Simulation summary

[r2SCAN meta-GGA] LaAu2Si2 (I4/mmm): volume = 19.6 Å³ per atom; vs lab value: volume 19.15 Å³/atom (diffraction)
[r2SCAN meta-GGA] La2WO6 (P2_1/c): volume = 15.3 Å³ per atom; vs lab value: La2WO6 (Pmn21): volume 15.04 Å³/atom (298 K, diffraction)
[r2SCAN meta-GGA] CaYGa2 (P4/mmm): volume = 23.4 Å³ per atom
[GGA-PBEsol] Ca3GeO (Imma), +0.75% biaxial strain in the (001) plane: volume = 20.6 Å³ per atom; vs lab value: unstrained Ca3GeO (Pm-3m): volume 21.14 Å³/atom (diffraction)
[r2SCAN meta-GGA] Mo3NiPt2 (Cmmm): volume = 14.5 Å³ per atom
[HSE06 hybrid DFT] Mo2GaC MAX phase (P63/mmc), +2% biaxial strain in the (0001) plane: volume = 13.3 Å³ per atom
[r2SCAN+D3(BJ)] CO2 (Pbcn), at 1.5 GPa: volume = 12.7 Å³ per atom; vs lab value: CO2 (Pa-3) at ambient pressure: volume 14.82 Å³/atom (150 K, diffraction)
[r2SCAN meta-GGA] Ta5Mo3 (Im-3m): volume = 16.9 Å³ per atom
[r2SCAN+SOC] VMo5Ge2 (P-4m2): volume = 14.7 Å³ per atom
[MACE-MPA-0 (machine-learned potential)] TiCuAgF8 (P3m1), at 4 GPa: volume = 13.0 Å³ per atom
[GGA-PBEsol] Gd3NiAl3Ge2 (P-62m): volume = 19.2 Å³ per atom
[PET-MAD-S 1.6 (machine-learned potential)] LaCoPoO6 (P312), +4.5% biaxial strain in the (0001) plane: volume = 14.2 Å³ per atom
[SG4] La3Co2NiSn3 (P-62m): volume = 20.9 Å³ per atom
[r2SCAN meta-GGA] Ru34AlO2 (R-3m): volume = 13.1 Å³ per atom
[r2SCAN+rVV10] C30H22Co2N4O10 (P-1): volume = 8.9 Å³ per atom
[r2SCAN+rVV10] CsAuI2Br (I4/mmm): volume = 38.1 Å³ per atom
[r2SCAN+U+rVV10] Cs3Mn2Br8 (R-3m): volume = 37.1 Å³ per atom
[r2SCAN meta-GGA] L12 NiPt3 (Pm-3m): volume = 14.3 Å³ per atom
[MACE-MPA-0 (machine-learned potential)] PuSn3 (Pm-3m) (remark: not the ground state): volume = 25.6 Å³ per atom; vs lab value: volume 24.81 Å³/atom (diffraction)
[DFT-LDA] Ga2At3 (I4_1/amd), +1.5% biaxial strain in the (110) plane: volume = 35.2 Å³ per atom
[r2SCAN+U] Eu2Fe(BO3)2 (C2/m): volume = 11.5 Å³ per atom
[GGA-PBEsol] Cs2ZnCl4F (P4/mmm): volume = 29.6 Å³ per atom
[r2SCAN meta-GGA] MnCu4 (I4/m): volume = 12.0 Å³ per atom
[r2SCAN+SOC] MgGaAlSeS2Te (P1), +1.6% biaxial strain in the (001) plane: volume = 25.9 Å³ per atom
[r2SCAN+U] ZnMnO(AsO4) (Pnma): volume = 12.7 Å³ per atom
[r2SCAN meta-GGA] MgAlTiS4 (Imma): volume = 19.5 Å³ per atom
[r2SCAN meta-GGA] NaHSeO4 (P2_1/c): volume = 12.9 Å³ per atom; vs lab value: volume 13.01 Å³/atom (diffraction)
[PET-MAD-S 1.6 (machine-learned potential)] Cs2PbCl5Br (I4mm): volume = 33.5 Å³ per atom
[r2SCAN+rVV10] C4H20N4O6P2Zn (P2_1/c): volume = 8.0 Å³ per atom; vs lab value: volume 8.36 Å³/atom (293 K, diffraction)
[GGA-PBEsol] MgBeGe2P4 (I-4), +2% biaxial strain in the (110) plane: volume = 20.1 Å³ per atom
[r2SCAN meta-GGA] KTcF6 (Fm-3m): volume = 23.0 Å³ per atom
[r2SCAN+rVV10] FrAgMgS2 (Cmme): volume = 27.5 Å³ per atom